{"compound": "rhombohedral SZO (SrZrO3)", "space_group": "R-3, No. 148", "method": "r²SCAN", "total magnetic moment per atom [μB/atom]": 0.0}
{"compound": "CsBrCl", "space_group": "I4/mmm", "method": "r2SCAN+rVV10", "total magnetic moment per atom [μB/atom]": 0.0}
{"compound": "rock-salt BaS", "space_group": "Fm-3m", "experiment": "a = 6.386 Å (powder, XRD), density = 4.25 g/cm³ (cubic, 298 K)", "method": "PBEsol", "cell length a [Å]": 6.343, "calculated density [g/cm^3]": 4.409, "average distance from each atom to its closest neighbor [Å]": 3.171, "average bond length from S to its 6 closest atoms [Å]": 3.171}
{"compound": "HfTaW6Mo", "space_group": "P-3m1", "method": "r²SCAN", "calculated density [g/cm^3]": 17.47, "cohesion energy [eV/atom]": 7.57, "total density of states (TDOS) at EF [per eV per atom]": 0.46}
{"compound": "LuNiSi2", "space_group": "Immm", "method": "r²SCAN", "bulk modulus B [GPa]": 132}
{"compound": "L21 SnRh2Mn", "system": "(110) surface, 8.8 Å film", "method": "r²SCAN", "remark": "doubtful: it includes the strain energy of another functional's geometry", "surface energy σ [J/m^2]": 1.5}
{"compound": "Li2AlBS4", "space_group": "I-4", "method": "r2SCANh", "calculated smallest direct band-gap energy Eg,dir [eV]": 4.08, "calculated density [g/cm^3]": 2.16}
{"compound": "orthorhombic ordered Ga0.2Al0.8Sb", "space_group": "Imm2, No. 44", "method": "LDA", "remark": "doubtful: it includes the strain energy of another functional's geometry", "ΔHf [eV/atom]": -0.1}
{"compound": "monoclinic VTaYLuO8", "space_group": "C2, No. 5", "method": "HSE06", "calculated band gap [eV]": 4.2}
{"compound": "Na2RuSbO6", "space_group": "C2/m", "method": "r²SCAN", "calculated smallest direct band-gap energy Eg,dir [eV]": 0.51}
{"compound": "hexagonal diamond silicon", "experiment": "optical gap = 1.2 eV (4H, single crystal)", "method": "LAK", "calculated band gap [eV]": 1.0}
{"compound": "MnO2", "space_group": "Pbcn", "system": "start: r²SCAN", "method": "G0W0 from r2SCAN", "CBM exchange splitting ΔEex (G₀W₀/r²SCAN) [eV]": 0.00, "VBM spin splitting from G0W0 with an r2SCAN starting point [eV]": 0.00}
{"compound": "hexagonal Pb7O(BO3)(CO3)3(OH)3", "space_group": "P6_3mc, No. 186", "method": "r2SCAN+rVV10", "max. Brillouin FOM (n⁷p²/ρv) [10⁻⁹ m² s/kg]": 304.9, "orientation-averaged dn/dp [10⁻³ per GPa]": 23.50, "max. stress optical coefficient (SOC) [per TPa]": 8.4, "max. AOFM for longitudinal acoustic waves [10⁻¹⁵ s³/kg]": 41.3}
{"compound": "orthorhombic Be3OsB2", "space_group": "Imm2, No. 44", "method": "r²SCAN", "ΔHf [eV/atom]": -0.2}
{"compound": "trigonal Au3CsSe2", "space_group": "P-3m1, No. 164", "method": "PBE", "calculated density [g/cm^3]": 7.06, "decomposition energy ΔEd (compound minus competing phases) [meV atom⁻¹]": -39, "cohesion energy [eV/atom]": 3.01}
{"compound": "monoclinic ordered GeS0.5Se0.5", "space_group": "P2_1/m, No. 11", "system": "nanosheet, 2 layers", "method": "rev-vdW-DF2", "cleavage energy [J/m^2]": 0.6}
{"compound": "CdSiP2", "space_group": "Pna21", "method": "r2SCAN+rVV10", "low-frequency dielectric constant": 12}
{"compound": "HfNF", "space_group": "Pmmn", "method": "r2SCAN+rVV10", "volume [Å^3/atom]": 13}
{"compound": "monoclinic CuLiO2", "space_group": "C2/m, No. 12", "method": "r²SCAN", "calculated density [g/cm^3]": 4.58, "decomposition energy ΔEd (compound minus competing phases) [meV atom⁻¹]": 26, "cohesion energy [eV/atom]": 4.04}
{"compound": "BaCdTi2O6", "space_group": "R3", "method": "r2SCANh", "calculated smallest direct band-gap energy Eg,dir [eV]": 3.87, "calculated density [g/cm^3]": 6.04}
{"compound": "hexagonal RuScSi", "space_group": "P-62m, No. 189", "method": "r²SCAN", "mean absorption cross section per unit volume of a small sphere in water at wavelengths from 700 to 1350 nm [μm² per μm³]": 2.5, "mean absorption cross section per unit volume of a small sphere in water at wavelengths from 400 to 700 nm [μm² per μm³]": 11.1}
{"compound": "hexagonal Ni8LuSrB2", "space_group": "P6/mmm, No. 191", "method": "r²SCAN", "bulk modulus B [GPa]": 155}
{"compound": "cubic AuAgLi2", "space_group": "Fm-3m, No. 225", "method": "r²SCAN", "r2SCAN square-wire resistivity ρ (w = 8 nm, T = 300 K) [uOhm cm]": 19.2}
{"compound": "rhombohedral BAlN2", "space_group": "R-3m, No. 166", "method": "r²SCAN", "electron band mass [m0]": 0.42}